Simulation summary

1. P63mc MgTe(11-20) on F-43m GaP(100): r²SCAN+rVV10 with HSE06 band edges ΔE<sub>v</sub> (MgTe relative to GaP) -0.575 eV, ΔE<sub>c</sub> (MgTe relative to GaP) 0.325 eV
2. orthorhombic Rh<sub>4</sub>Ca<sub>3</sub>Sb<sub>4</sub> in No. 71: r²SCAN computed band gap 0.00 eV
3. L10 FeNi in No. 123, uniaxially strained by -1.5% along [100]: WC magnetic moment 1.61 μB/atom; vs measured: unstrained Fe0.5Ni0.5 (alloy, Fm-3m): saturation moment per atom = 1.56 μB (single crystal, 300 K, disordered, volume magnetization)
4. tetragonal HfBaN<sub>2</sub> in No. 129, Hf-on-Ba antisite defect (HfBa): DD-RSH-CAM (remark: further charges may be stable) (+/2+) charge transition level above the VBM 1.95 eV, (+/2+) charge transition level below the CBM 0.66 eV
5. CsGeSbI₆ in P312, trigonal, constrained to the TlGeSbI₆ lattice: HSE06 computed band gap 2.78 eV
6. trigonal CaBa<sub>3</sub>Ge<sub>2</sub>O<sub>6</sub> in No. 164: HSE06 high-frequency dielectric constant 4.03, index of refraction 2.01, refractive index anisotropy (Δn) 0.007, R (below E<sub>g</sub>) 0.112, electronic polarizability α<sub>e</sub> 25.6 Å³ per formula unit
7. trigonal SnTlRbF<sub>6</sub> in No. 163: r²SCAN CBM effective mass 0.77 m_0
8. tetragonal VMgAgO<sub>4</sub> in No. 82: HSE06 computed direct band gap 4.18 eV, computed band gap including spin-orbit coupling 4.07 eV
9. orthorhombic ZnBiRbTe<sub>3</sub> in No. 63: r²SCAN+rVV10 maximum acousto-optic figure of merit M<sub>2</sub> for longitudinal waves 678.75 10⁻¹⁵ s³/kg, maximum n⁷p²/(ρv) for Brillouin scattering 11372 10⁻⁹ m² s/kg, pressure dependence of the mean index of refraction d⟨n⟩/dP 70.64 10⁻³ per GPa, maximum stress-optic coefficient 98.34 per TPa
10. rhombohedral PdNiBa<sub>2</sub> in No. 160: r²SCAN+rVV10 average QTAIM atomic volume of Ba 45.4 Å^3, average QTAIM atomic volume of Ni 20.8 Å^3, average QTAIM atomic volume of Pd 26.8 Å^3
11. monoclinic Ni<sub>7</sub>Si<sub>8</sub> in No. 10: r²SCAN optical reflectivity R at 450 nm 47 %, optical reflectivity R at 550 nm 49 %, optical reflectivity R at 633 nm 49 %, optical reflectivity R at 650 nm 49 %
12. KSrCoH₆ in F-43m, cubic, Sr_K, at the chemical potentials of the host's decomposition phases: r²SCAN with HSE06 band edges (remark: further charges may be stable) defect formation enthalpy with the Fermi energy at midgap -1.73 eV
13. orthorhombic Hg<sub>2</sub>Cd<sub>2</sub>MgTe<sub>5</sub> in No. 44, +1.5% biaxial strain parallel to (001): evGW0@r²SCAN computed direct gap E<sub>g</sub>,dir 0.973 eV
14. Sr6V9O2S22 in P-1: r²SCAN bulk/shear modulus ratio 2.35, longitudinal wave speed c<sub>L</sub> 4.76 km s⁻¹, transverse elastic wave velocity v<sub>t</sub> 2.48 km s⁻¹, mean sound velocity v<sub>m</sub> 2.77 km s⁻¹, Debye temperature θ<sub>D</sub> 301 K, κ<sub>L</sub>,min 0.72 W/(m K)
15. AlC4N2H4Br3 in C2/c: r²SCAN+rVV10 atomic volume 15.0 Å³/atom; vs measured: volume = 15.39 Å³/atom (123 K, diffraction)
16. orthorhombic Th<sub>2</sub>NiMgN<sub>4</sub> in No. 25: SCAN (remark: doubtful: it includes the strain energy of another functional's geometry) E<sub>f</sub> -1.12 eV per atom
17. Sn2SSe3 in P-1, sheet, 1 layer: HSE06+D3 cleavage energy E<sub>cl</sub> 0.20 J/m^2
18. In4Ga3P3As4 in R3m, -1.5% uniaxial strain along [0001]: PBEsol E(ε) − E(0) 1.944 meV/atom, uniaxial stress σ (positive in tension) -1.675 GPa
19. rhombohedral SmH<sub>2</sub>I in No. 166: r²SCAN+rVV10 shifted to the HSE06 gap long-wavelength refractive index 2.41, high-frequency dielectric constant 5.80, n(589 nm) 2.61, optical birefringence (λ → ∞) 0.088, birefringence at a wavelength of 589 nm 0.191, direct absorption onset at α = 1 μm⁻¹ 2.64 eV
20. hexagonal AlCo<sub>3</sub>Sc<sub>2</sub> in No. 194: r²SCAN Sc 3d partial density of states at the Fermi level per eV per Sc atom 0.50, Co 3d partial density of states at the Fermi level per eV per Co atom 0.83, Al 3p partial density of states at the Fermi level per eV per Al atom 0.45
21. Rh2Si on Si(110), with segregated Ba: r²SCAN interfacial energy -0.11 J/m^2
22. Y2RhAuAl4 in Amm2: r²SCAN second-order elastic constant C<sub>44</sub> 49.3 GPa, second-order elastic constant C<sub>55</sub> 60.2 GPa, second-order elastic constant C<sub>66</sub> 93.2 GPa
23. tetragonal SnNi<sub>9</sub>Hf<sub>2</sub> in No. 123: r²SCAN lightness (L*) 83, CIE a* 0.00, colour coordinate b* 8, colour coordinate C* (CIELAB) 8
24. Cs2YbCl4 in I4/mmm: r²SCAN with spin–orbit coupling (remark: The undoped crystal's own electrons and holes change the coefficient by 10 μV/K or more up to 10¹⁹ per cm³ at 300 K, up to 10²¹ at 600 K and up to 10²¹ at 900 K, and the second set's often at heavier doping and lower temperature too. Those values, of which some even have their sign reversed, hang on the gap, and on giving electrons and holes the same relaxation time. r2SCAN usually makes a gap too narrow; The holes are so heavy that they may hop rather than move in bands, which the calculation assumes) intrinsic S at T = 300 K (DOS scattering model) -422 μV/K, intrinsic S at T = 600 K (DOS scattering model) -183 μV/K, intrinsic S at T = 900 K (DOS scattering model) -117 μV/K